At the PBEsol ΔSCF, scaled to measurement level, Na2CaP4O12 [P4/nbm, tetragonal] shows a Ce³⁺ 4f→5d_1 excitation energy of 3.83 eV and a 5d-to-4f radiative transition energy of trivalent cerium of 3.74 eV.